Computed values

formula; space group; system; theory; remark; result; experimental value
Mg6RhCu5; Cmmm; -; DFT-r2SCAN; -; "L* 88; a* coordinate in CIELAB color space 0.00; b* 2; CIELAB chroma C* 2"; -
monoclinic Sr2NCl3; C2/m; -; r²SCAN+rVV10; -; "ΔE_hull 85 meV atom⁻¹; crystal binding energy relative to isolated atoms 4.40 eV/atom; ρ_calc 3.44 g/cm^3"; -
KBPO4F; Cc; -; DFT-r2SCAN; -; "electron–LO-phonon coupling constant α_e 3.19; E_b (electron polaron) 198 meV; electron polaron effective mass 1.1 m_0; average longitudinal optical (LO) phonon energy 59 meV"; -
rock-salt SnS; -; P = 4.5 GPa; MACE-MPA-0 (machine-learned potential); -; volume 23.5 Å³ per atom; SnS (Fm-3m) at ambient pressure: volume 24.39 Å³/atom (diffraction)
orthorhombic Y2SiP4O15; P21212; -; DFT-r2SCAN; -; "electric field gradient V_zz at Y 3.93 ×10²¹ V/m²; η_Q(Y) 0.62; electric field gradient V_zz at Si -0.90 ×10²¹ V/m²; η_Q(Si) 0.60"; -
a-HfO2/Ba interface; -; -; r²SCAN with HSE06 band edges; "a learned potential made the glass; doubtful"; Φ_Bp 4.57 eV; -
Mg2AgAlTe4; I-42m; -; TASK; -; computed E_g^dir 3.314 eV; -
orthorhombic Zn2AuGd; Cmcm; -; DFT-PBEsol; -; volume 18.6 Å³ per atom; -
trigonal UNaKF6; P-3; -; r²SCAN+U; -; "ΔE_hull 0.0 meV atom⁻¹; ρ_calc 5.27 g/cm^3"; -
hexagonal Sn3Co2; P63/mmc; -; DFT-r2SCAN; -; "3d-projected electron count per Co site in the occupied bands 8.0; DOS-weighted average of E − E_F over occupied Co 3d states -1.73 eV; 5s-projected electron count per Sn site in the occupied bands 1.5; DOS-weighted average of E − E_F over occupied Sn 5s states -7.35 eV; 5p-projected electron count per Sn site in the occupied bands 2.7; DOS-weighted average of E − E_F over occupied Sn 5p states -3.40 eV"; -
orthorhombic MoO3(100) covered by cubic Cu3VS4(110), fit 2; -; -; r²SCAN+rVV10 with HSE06 band edges; -; "valence band lineup (Cu3VS4 measured from MoO3) 2.47 eV; conduction band lineup (Cu3VS4 measured from MoO3) 1.27 eV"; -
orthorhombic Co4Mg9La11; Cmmm; -; DFT-r2SCAN; -; volume 28.4 Å³ per atom; -
tetragonal In2PtRhLa; P4/nmm; -; DFT-r2SCAN; -; "5d-projected local density of states at the Fermi level per eV per lanthanum atom 0.80; 4f-projected local density of states at the Fermi level per eV per lanthanum atom 0.095; 4d-projected local density of states at the Fermi level per eV per rhodium atom 0.30; 5d-projected local density of states at the Fermi level per eV per platinum atom 0.24; 5s-projected local density of states at the Fermi level per eV per indium atom 0.048; 5p-projected local density of states at the Fermi level per eV per indium atom 0.51"; -
rhombohedral TiHf2Se6; R-3; ε_biax = -1.5% in the (0001) plane; rVV10; -; "DOS within ~0.2 eV of E_F 0.151 states/eV per atom; ΔE vs. the undeformed cell 4.509 meV atom⁻¹; average in-plane stress (σ_xx + σ_yy)/2 (tensile > 0) -1.928 GPa"; -
gaudefroyite (Ca4Mn3O15B3C); -; -; DFT-HSE06; -; largest unsigned sphere-projected magnetic moment among manganese sites 3.30 μ_B; -
orthorhombic BaPdS2(110) covered by cubic ZnS(110); -; -; r²SCAN+rVV10 with HSE06 band edges; -; "valence band lineup (ZnS measured from BaPdS2) -0.99 eV; conduction band lineup (ZnS measured from BaPdS2) 1.21 eV"; -
orthorhombic MgSmCsTe3; Cmcm; -; r²SCAN+rVV10; -; "Mg–Te nearest-neighbor distance 2.76 angstrom; Sm–Te nearest-neighbor distance 3.16 angstrom; Cs–Te nearest-neighbor distance 3.82 angstrom"; -
non-crystalline Ge27Se50S23 (at.%); -; -; DFT-r2SCAN; a learned potential made the glass; DC dielectric constant 6.916; -
tetragonal Pt2ScSr; P4/mmm; -; DFT-r2SCAN; -; ρλ along the worst axis 12.0 ×10⁻¹⁶ Ω m²; -
PdS; P42/mmc; (101) surface, 12.1 Å film; HISS; -; computed VBM–CBM gap 1.71 eV; bulk PdS (P42/m): band gap 1.6 eV
orthorhombic SnRh3LaB; Cmcm; -; DFT-r2SCAN; -; "small-sphere absorption in water over the 400–700 nm range 15 μm²/μm³; small-sphere absorption in water over the 700–1350 nm range 4.9 μm²/μm³"; -
spinel Al2HgS4; -; -; DFT-r2SCAN; -; "square root of the per-axis mean-square displacement (MSD) of Hg at 0 K 0.039 angstrom; square root of the per-axis mean-square displacement (MSD) of Al at 0 K 0.053 angstrom; square root of the per-axis mean-square displacement (MSD) of S at 0 K 0.049 angstrom"; -
Hf2AuSi2; P4/mbm; -; DFT-r2SCAN; metallic, and in good metals electrons carry most of the heat; "Pugh ratio (K/G) 2.10; longitudinal speed of sound 4.66 km s⁻¹; transverse speed of sound 2.51 km s⁻¹; Debye-averaged speed of sound 2.81 km s⁻¹; T_Debye 326 K; minimum lattice thermal conductivity 0.82 W/mK"; -
cubic OsSrCs2O6; Fm-3m; -; DFT-PBEsol; doubtful; "ε_∞ (isotropic average) 4.588; polarization-averaged long-wavelength refractive index 2.142"; -
monoclinic Mg2Si2As3P; C2; -; DFT (LDA); -; computed VBM–CBM gap 1.13 eV; -
ordered Hf0.5Zr0.5O2; P21; Ga_Zr center; r²SCAN with HSE06 band edges; further charges may be stable; "trap level E_t − E_v (+1/-1) 1.04 eV; trap depth E_c − E_t (+1/-1) 4.66 eV"; -
cubic InPtPdZr; F-43m; -; DFT-r2SCAN; -; "elastic tensor component C11 183 GPa; elastic tensor component C12 156 GPa; elastic tensor component C44 56.5 GPa"; -
orthorhombic ZnCaBaSb2; Cmc21; -; r²SCAN+rVV10 and r²SCAN; -; "electron–LO-phonon coupling constant α_e 0.583; E_b (electron polaron) 11 meV; electron polaron effective mass 0.31 m_0; valence-band Fröhlich constant 0.683; polaronic binding energy of a hole 13 meV"; -
tetragonal Ti2Ca2SrO7; I4/mmm; -; DFT-r2SCAN; -; "ΔE_hull 21 meV atom⁻¹; crystal binding energy relative to isolated atoms 6.33 eV/atom; ρ_calc 4.25 g/cm^3"; -
Y3ScO6; Ia-3; (111) surface; DFT-r2SCAN; -; surface formation energy 1.05 J/m²; -
orthorhombic HfTe6Cl6; Pbcm; -; r²SCAN+rVV10; -; "density-of-states mass of conduction electrons 5.7 m_0; effective density of states in the conduction band at room temperature 3.4e+20 per cm³; energy separation to the next conduction band 0.00 eV; hole mass 2.1 m_0; valence-band density-of-states effective mass 4.3 m_0; valence-band effective DOS at room temperature 2.3e+20 per cm³"; -
triclinic C15H12MoN2O6; P-1; -; r²SCAN+rVV10; -; formation energy per atom -0.35 eV/atom; -